BaSrTe2O8 (R-3) by HISS+SOC (remark: without LO-TO splitting) => top optical phonon 876 cm-1
CaY2S4 (Pnma), interstitial S by r²SCAN with HSE06 band edges (remark: further charges may be stable) => transition level above valence band (0/-2) 2.17 eV, transition level below conduction band (0/-2) 0.30 eV
TaSe₂/monolayer PtSe₂ contact by r²SCAN+rVV10 with HSE06 band edges (remark: this method failed a lab check: a barrier's change between two contacts, against spectra) => electron barrier 1.26 eV, hole barrier 0.482 eV
ScCuSeS (C2/m), electron carriers by HSE06+SOC => highest power factor over relaxation time (300 K) 13 ×10¹⁰ W/(m K² s), highest power factor over relaxation time (600 K) 33 ×10¹⁰ W/(m K² s), highest power factor over relaxation time (900 K) 62 ×10¹⁰ W/(m K² s)
MoP₂O₇ (C2) by Boltzmann equation in r²SCAN+U => share of the lattice thermal conductivity that is tunnelling between modes at 300 K by the Boltzmann equation in r2SCAN+U 3.02 %, mean width of the phonons, as a share of their frequency, at 300 K by the Boltzmann equation in r2SCAN+U 1.67 %
InYTe₂ (C2/m) by r²SCAN+rVV10 => mean Bader charge (Y) 1.84 e, mean Bader charge (In) 0.54 e, mean Bader charge (Te) -1.19 e
NpK₅S₆ (C2/m) by r²SCAN+rVV10 => energy above hull 122 meV/atom, cohesive energy 3.65 eV/atom, density 3.05 g/cm³, formation energy with spin-orbit coupling -1.344 eV/atom
RhFeSi (P4/nmm) by r2SCAN => plasma frequency 2.09 eV, rms Fermi velocity 2.87 ×10⁵ m/s, resistivity times mean free path 35.3 ×10⁻¹⁶ Ω m², lowest plasma frequency 1.39 eV, highest plasma frequency 2.36 eV, resistivity times mean free path along best axis 26.5 ×10⁻¹⁶ Ω m²
Co₂Fe₂Ge (R3̄m) by r2SCAN => density 8.63 g/cm³, energy above competing phases 54 meV/atom, cohesive energy 4.66 eV/atom, states at Fermi level 0.44 per eV per atom
GaAuNi₃La (P2/m) by r2SCAN => shear modulus 50.7 GPa, Young's modulus 135 GPa, Poisson ratio 0.33, density 10 g/cm³, hydrostatic bulk modulus 131 GPa, universal anisotropy index 0.47
ZnCuSr₂O₂Se₂ (P3m1) by r2SCAN => rms displacement along one axis at 0 K (Sr) 0.043 Å, rms displacement along one axis at 0 K (Cu) 0.050 Å, rms displacement along one axis at 0 K (Zn) 0.047 Å, rms displacement along one axis at 0 K (O) 0.060 Å, rms displacement along one axis at 0 K (Se) 0.044 Å
Pu₃CoCs₂O₁₂ (R3̄m) by HSE06 => calculated least direct gap 1.76 eV
Ag₂GeTe₂Se (Cmc2₁), (100)-oriented surface, terminated by Te over Ag, from the bulk band edges by r²SCAN+rVV10 => surface electron affinity 4.81 eV
SiGe (R3), B-on-Si substitution (site 3 of 4), substituted fraction x = 1/24 by r2SCAN => lattice constant a 6.722 Å, lattice constant c 19.26 Å, mean distance from the doped site to its 4 nearest neighbours 2.122 Å, change in volume per atom -1.812 %
YMg2Al9 (R-3m) by r2SCAN => elastic constant (C11) 121 GPa, elastic constant (C12) 57.1 GPa, elastic constant (C13) 47.0 GPa, elastic constant (C33) 134 GPa, elastic constant (C44) 30.9 GPa, elastic constant (C14) 0.2 GPa
AlSrSi₅ (Pnma) by r2SCAN => shear modulus 54 GPa, Young's modulus 131 GPa
AgP₁₅ (P1̄), O-on-P substitution, Wyckoff position 2i (0.37, 0.55, 0.63), at the chemical potential limit that most favours the defect by r²SCAN+rVV10 with HSE06 band edges => formation energy with Fermi level in mid gap 1.36 eV
Pnma BaCu2S2(001) on Fd-3m Si(100), fit 2 by r²SCAN+rVV10 with HSE06 band edges => valence offset (film less substrate) -0.554 eV, conduction offset (film less substrate) 0.362 eV
In₂Ca₂O₅ (Ima2), electron carriers by HSE06+SOC => Seebeck coefficient at 900 K (doping 1e+18 per cm³) -506 μV/K, Seebeck coefficient at 900 K (doping 1e+19 per cm³) -310 μV/K, Seebeck coefficient at 900 K (doping 1e+20 per cm³) -134 μV/K
beta-SrNH, Na-on-Sr substitution, growth conditions most conducive to defect formation by r²SCAN with HSE06 band edges (remark: further charges may be stable) => formation energy with Fermi level in mid gap 0.95 eV
CeK₂Te₃O₁₂ (R3̄m) by r2SCAN => mean Bader charge (K) 0.93 e, mean Bader charge (Ce) 2.46 e, mean Bader charge (Te) 3.50 e, mean Bader charge (O) -1.23 e
InSiSe₃ (P3̄1m) by r²SCAN+rVV10 => hole mass (in the ab plane) 1.6 m_e, hole mass (along c) 0.48 m_e
tetragonal WSi₂ by r2SCAN => volume 13.4 Å³/atom; vs measured: volume 13.48 Å³/atom (diffraction)
PdPt7Bi2As2 (I4/mmm) by r2SCAN => interband ε2 (3 eV) 13, interband ε2 (5 eV) 5.7
Nb₆TeSe₂ (C2/m) by r²SCAN+rVV10 => states at Fermi level with spin-orbit coupling 0.67 per eV per atom
Nd3SbO7 (Cmcm) by HSE06 (remark: 4f levels left out) => calculated least direct gap 4.89 eV, calculated band gap with spin-orbit coupling 4.62 eV, calculated least direct gap with spin-orbit coupling 4.87 eV
PbMnAg₂Se₄ (I4̄2m) by PBEsol (remark: doubtful: it relaxed to a cell whose proportions differ from the given one's by over 8%) => net moment 0.38 μB/atom
cubic perovskite HgCsF₃ (Pm3̄m) by r2SCAN => field gradient Vzz (Cs) 0.00 ×10²¹ V/m², field gradient Vzz (Hg) 0.00 ×10²¹ V/m², field gradient Vzz (F) 12.0 ×10²¹ V/m², field gradient's asymmetry (F) 0.00
tetragonal MoNd₂O₆ (I4₁/acd), at a temperature of 300 K by r2SCAN => frequency below which heat is carried in 100 nm grains (50%) 94 cm-1, frequency below which heat is carried in 100 nm grains (90%) 449 cm-1
Mn₂AgS₄ (P2/m) by r2SCAN => elastic constant (C44) 5.5 GPa, elastic constant (C55) 13.4 GPa, elastic constant (C66) 40.1 GPa, elastic constant (C15) -12.4 GPa, elastic constant (C25) 2.7 GPa, elastic constant (C35) -11.7 GPa
AgIr₃Sc₄ (R3̄m) by r2SCAN => reflectance (450 nm) 31 %, reflectance (550 nm) 52 %, reflectance (633 nm) 60 %, reflectance (650 nm) 60 %
Zn₃PdMg₂ (R3̄m) by r2SCAN => interband ε2 (0.5 eV) 51, interband ε2 (0.75 eV) 43, interband ε2 (1 eV) 32, interband ε2 (1.25 eV) 28, interband ε2 (1.5 eV) 30, interband ε2 (2 eV) 20